r²SCAN+rVV10 predicts that AgPbICl2 (P21/m) has a computed smallest valence-to-conduction band separation at the same k-point of 2.30 eV and a bandgap calculated with spin–orbit coupling (SOC) of 1.82 eV.
DFT-HSE06 gives Zn<sub>4</sub>Ta<sub>2</sub>O<sub>9</sub> (Pbcn, #60) a computed smallest valence-to-conduction band separation at the same k-point of 5.19 eV, a bandgap calculated with spin–orbit coupling (SOC) of 5.03 eV and a computed E<sub>g</sub>^dir (with SOC) of 5.18 eV.
DFT-HSE06 gives ScSeS (P-1, #2) a computed smallest valence-to-conduction band separation at the same k-point of 1.99 eV and a bandgap calculated with spin–orbit coupling (SOC) of 1.93 eV.
DFT-HSE06 predicts that C<sub>7</sub>H<sub>11</sub>O<sub>15</sub>S<sub>2</sub>Sc<sub>3</sub> (P-1, #2) has a computed smallest valence-to-conduction band separation at the same k-point of 4.76 eV and a bandgap calculated with spin–orbit coupling (SOC) of 4.71 eV.
DFT-HSE06 gives NpI3Cl (Cmcm) a computed smallest valence-to-conduction band separation at the same k-point of 2.14 eV.
DFT-HSE06 predicts that Na6IrO6(O2) (P-1) has a computed smallest valence-to-conduction band separation at the same k-point of 1.29 eV.
DFT-HSE06 predicts that ordered In<sub>0.75</sub>Al<sub>0.25</sub>P (P-43m, #215) has a computed smallest valence-to-conduction band separation at the same k-point of 2.02 eV, a bandgap calculated with spin–orbit coupling (SOC) of 1.99 eV, a mass per unit volume of 4.24 g/cm³ and a formation energy ΔE<sub>cp</sub> relative to the most competing phases of 11 meV atom⁻¹. Experiment gives In0.75Al0.25P (alloy, P63mc) a band gap of 2.05 eV (nanostructure, 300 K, cathodoluminescence).
DFT-HSE06 predicts that PrBi<sub>7</sub>Zr<sub>6</sub>O<sub>24</sub> (P1, #1) (remark: 4f levels left out) has a computed smallest valence-to-conduction band separation at the same k-point of 4.12 eV and a bandgap calculated with spin–orbit coupling (SOC) of 3.71 eV.